* cubic NaCl(100)/tetragonal MgH₂(100) interface: r²SCAN+rVV10 work of separation 0.187 J/m², shortest distance across 2.23 Å, interface dipole -1.01 eV
* MgTa2O6 (Pbcn), interstitial O, in the growth that favours it most: r²SCAN with HSE06 band edges formation energy with Fermi level in mid gap 2.91 eV
* CsRbPtH2 (R3m), H vacancy, site 3a at 0 0 0.83, in the growth that favours it most: r²SCAN+rVV10 with HSE06 band edges formation energy with Fermi level at valence band top (charge +1) -0.40 eV, formation energy with Fermi level at valence band top (charge 0) 0.83 eV, formation energy with Fermi level at valence band top (charge -1) 3.80 eV
* WMoO₆ (R3m, rhombohedral): r²SCAN shifted to the HSE06 gap onset of direct absorption at 1 per μm 4.02 eV, theoretical onset above band gap 0.76 eV, onset of direct absorption at 10 per μm 4.42 eV, direct absorption at 589 nm 0.00 per μm, efficiency of an ideal solar cell 0.5 μm thick by direct absorption 0.5 %
* InAl₃AsP₃ (R3m, rhombohedral): rMS-RPBEl (remark: doubtful: it includes the strain energy of another functional's geometry) energy of formation -0.49 eV per atom
* palladium(II) metaarsenate (PdAs₂O₆) (P3̄1m, trigonal): r2SCAN meta-GGA hole mass (in the ab plane) 6.5 m_e, hole mass (along c) 3.4 m_e
* Sc₄IrCu₃ (I4/mmm, tetragonal), I4/mmm ordered phase, 50% dissimilar pairs: DFT (PBEsol) density of states within about 0.4 eV of the Fermi level 0.724 states/eV per atom, energy relative to the P4/mmm order -18.15 meV/atom
* Sn₄Sb₂P (R3̄m, rhombohedral): r²SCAN+rVV10 colour CIELAB (L*) 91, colour CIELAB (a*) -1, colour CIELAB (b*) -1, colour CIELAB (C*) 1
* ZrFe₄Al (F4̄3m, cubic): r2SCAN meta-GGA states at the Fermi level 0.72 per eV per atom
* BeGa₂O₄ (I4̄2d, tetragonal), (101) surface plane: r2SCAN meta-GGA surface energy 1.47 J/m²
* Ba2ZnTeO6 (Fm-3m): r2SCAN meta-GGA shear modulus 60.0 GPa, Young's modulus 156 GPa, Poisson ratio 0.30, density 6.92 g/cm³, hydrostatic bulk modulus 133 GPa, universal anisotropy index 1.7 [experiment: Ba2ZnTeO6 (12-layer polytype, R-3m): bulk modulus = 108 GPa (powder, synchrotron X-ray diffraction in a diamond anvil cell with neon)]
* AsTe₂ (R3̄m, rhombohedral): HSE06+D3(BJ) theoretical band gap 0.00 eV